DFT results

orthorhombic In<sub>4</sub>Au<sub>2</sub>Ca in No. 65 was studied in r²SCAN, where its ρλ product along the least favorable axis equals 29.1 ×10⁻¹⁶ Ω m². Within r²SCAN, orthorhombic SnPdHo in No. 62 is found to have an rms Fermi velocity of 0.55 ×10⁶ m/s, a ħω_ln of 9.3 meV, an Allen–Dynes root-mean-square phonon frequency ω<sub>2</sub> of 11 meV, a λ⟨ω²⟩ of 54 meV², a median phonon energy weighted by α²F(ω)/ω of 9.3 meV and a high-energy cut-off of the phonon spectrum of 25 meV. tetragonal Ga<sub>4</sub>Ti<sub>2</sub>Er in No. 139 was studied in r²SCAN, where its ρλ product along the least favorable axis equals 23.1 ×10⁻¹⁶ Ω m². Within r2SCAN+rVV10, tetragonal Bi<sub>5</sub>Sr<sub>8</sub>Sb in No. 82 is found to have a g(E<sub>F</sub>) of 0.79 per eV per atom. Within rev-vdW-DF2, marcasite-type ruthenium diarsenide in No. 58 is found to have an average volume per atom of 17 Å³/atom. Experiment gives RuAs2 (Pnnm) a volume of 16.61 Å³/atom (diffraction). Within derived from diffusion Monte Carlo on cohesion (with LDA's fixed nodes) and from the RPA on formation and cohesion (on r2SCAN's orbitals), Li2SiS3 in Cmc21 is found to have a RPA underbinding in the cohesive energy of 0.20 eV atom⁻¹. Within r²SCAN, monoclinic Ga<sub>3</sub>SiCN<sub>3</sub> in No. 6 is found to have an energy above the convex hull of 52 meV per atom, a cohesive energy (E<sub>coh</sub>) of 4.99 eV atom⁻¹ and a density ρ of 5.48 g/cm3. In3AlAs4 in P-43m was studied in r²SCAN, where its conduction band edge slope dE_c/dT at room temperature with fixed lattice parameters equals -0.09 meV/K, its ZPR_c at fixed lattice constants equals -11 meV and its CB edge energy shift ΔE<sub>c</sub> at room temperature excluding lattice expansion equals -32 meV.